Compound, Symmetry, lab value, Theory, Remark, Formation energy [eV/atom]
tetragonal FeTe, -, -, rev-vdW-DF2, -, -0.03
MnCuSi2, P21, -, PET-OMat-S (machine-learned potential), -, -0.21
PdBiAs2, "C2/m, no. 12", -, r2SCAN, -, -0.16
CaMgSi2As4, I-4, -, r2SCAN, -, -0.51
Sc5Pb3, P63/mcm, formation enthalpy -490 kJ/mol (by direct synthesis calorimetry), revPBE+D3, -, -0.53
C4H14F6N2O6P2U2, "P21/c, no. 14", -, r²SCAN+rVV10, -, -1.57
Nb2AlC MAX phase, P63/mmc, -, rSCAN, doubtful: it includes the strain energy of another functional's geometry, -0.66
Ba2InO3F, "P4/nmm, no. 129", -, r2SCAN, -, -2.81
NaSr2Ta3O9, "P-3c1, no. 165", -, r2SCAN, -, -3.07
TiW6Al, "R-3m, no. 166", -, HSE06, -, 0.05
Li2ZnGa, F-43m, -, r2SCAN, -, -0.33
Sr2PdPtAs2, "Pc, no. 7", -, MACE-MPA-0 (machine-learned potential), -, -1.00
Mg3Au4Al2, "C2/m, no. 12", -, r2SCAN, -, -0.50
Cs3Ca2Br7, "I4/mmm, no. 139", -, r2SCAN, -, -2.22
C18H4F4N4O4, "P-1, no. 2", -, r²SCAN+D4, -, -0.34
NaRhCl6, "R-3, no. 148", -, LDA, doubtful: it includes the strain energy of another functional's geometry, -0.89
Mg2(SeO3)F2, Pnma, -, r2SCAN, -, -2.58
In4Al2P3Sb3, "P3m1, no. 156", -, rev-vdW-DF2, doubtful: it includes the strain energy of another functional's geometry, -0.15
MgTaZn2, P4/mmm, -, r2SCAN, -, -0.04
CsSnS3, P-1, -, rev-vdW-DF2, -, -0.77
C14H14ClN3O, "P-1, no. 2", -, r²SCAN+rVV10, -, -0.13
Rb2CaCdAs2, "P-4m2, no. 115", -, r²SCAN+rVV10, -, -0.84
Ra2AcIrO6, C2/m, -, r2SCAN, -, -2.43
Ag3BiSe4, P-43m, -, PBEsol, -, -0.03